The ionization energy is 11.81 eV for bromine, 5.14 eV for sodium, 13.60 eV for hydrogen, 7.86 eV for tungsten, 9.79 eV for arsenic and 4.34 eV for potassium.